First-principles data

According to r2SCAN, Al$_{3}$C$_{3}$Zr in P6$_{3}$/mmc has a density of 4.23 g/cm³, an energy above competing phases of 27 meV/atom, a cohesive energy of 6.06 eV/atom and a states at Fermi level of 0.13 per eV per atom.
According to r2SCAN+rVV10, La3ZnCl3 in Pm-3m has a density of 4.70 g/cm³, an energy above competing phases of -15 meV/atom, a cohesive energy of 4.37 eV/atom and a states at Fermi level of 0.22 per eV per atom.
According to PBEsol, AgPo$_{2}$Y in R$\bar{3}$m has a density of 8.529 g/cm³, a mean distance to the nearest neighbour of 3.080 Å, a lattice constant a of 4.433 Å, a lattice constant c of 21.10 Å and a mean distance from the Ag site to its 6 nearest neighbours of 3.054 Å.
According to r2SCAN, C$_{3}$Ta$_{2}$W$_{2}$ in I4/mmm has a density of 15.41 g/cm³, an energy above competing phases of 108 meV/atom, a cohesive energy of 8.15 eV/atom and a states at Fermi level of 0.32 per eV per atom.
At the r2SCAN level, CuGaMn$_{2}$ in P4/mmm shows a density of 7.37 g/cm³, an energy above competing phases of 43 meV/atom, a cohesive energy of 3.44 eV/atom and a states at Fermi level of 0.41 per eV per atom.
At the r2SCAN level, AgAl$_{2}$CuO$_{4}$ in P$\bar{6}$m2 shows a density of 5.74 g/cm³, an energy above competing phases of 27 meV/atom and a cohesive energy of 5.40 eV/atom.
At the r2SCAN level, Al$_{7}$P$_{4}$Sb$_{3}$ in R3m shows a density of 3.336 g/cm³, a mean distance to the nearest neighbour of 2.444 Å, a lattice constant a of 4.078 Å, a lattice constant c of 70.32 Å and a mean distance from the Al site to its 4 nearest neighbours of 2.506 Å.
According to r2SCAN, K4OsO6 in R-3c has a density of 3.94 g/cm³, an energy above competing phases of -48 meV/atom and a cohesive energy of 4.16 eV/atom.
According to r2SCAN, Co2HfGa in Fm-3m has a density of 11.18 g/cm³, an energy above competing phases of -79 meV/atom, a cohesive energy of 5.14 eV/atom and a states at Fermi level of 0.24 per eV per atom.
At the r2SCAN+rVV10 level, amorphous HfO$_{2}$-SiO$_{2}$-ZrO$_{2}$ (molar ratio 64:22:14) (remark: a learned potential made the glass) shows a density of 7.300 g/cm³, a Young's modulus of 120.161 GPa, a mean coordination of the cations of 5.795, a mean bond length of 2.033 Å and a formation energy of -3.524 eV/atom.
At the r2SCAN level, HfPt$_{8}$ in I4/mmm shows a density of 20.50 g/cm³, a mean distance to the nearest neighbour of 2.782 Å, a lattice constant a of 8.432 Å, a lattice constant c of 3.963 Å and a mean distance from the Hf site to its 12 nearest neighbours of 2.789 Å. Measurements on it find a = 8.4, c = 3.955 Å (polycrystal, X-ray diffraction at room temperature).
According to r2SCAN, Ce$_{6}$O$_{15}$PtZr in Fmmm has a density of 7.54 g/cm³, an energy above competing phases of 44 meV/atom and a cohesive energy of 6.78 eV/atom.